DFT results

magnesium oxide; a hybrid's calculation of manganese's light (HSE06 ΔSCF on r2SCAN+U's structure, scaled to measurement); Mn²⁺ emission energy 1.64 eV